DFT results

When r-boron nitride is calculated with BEEF-vdW (remark: doubtful: it relaxed to a cell whose proportions differ from the given one's by over 8%), the volume is 9.9 Å³/atom. As measured, BN (F-43m) has a volume of 5.91 Å³/atom (diffraction).
We ran r2SCAN+U on tetragonal NiTiMoO6 (P42nm, tetragonal) and found that its Curie Weiss temperature is -13 K.
When tetragonal Sr2Sc2O5 (P4/mmm, tetragonal) is calculated with vdW-DF2, the hole mass (harmonic mean over directions) is 1.220 m_e.
We ran r2SCAN+rVV10 on a C2/c Nb2O5(001)/P63/mmc BN(0001) junction and found that its work of separation is 0.24 J/m², its shortest distance across is 2.67 Å and its interface dipole is 0.18 eV.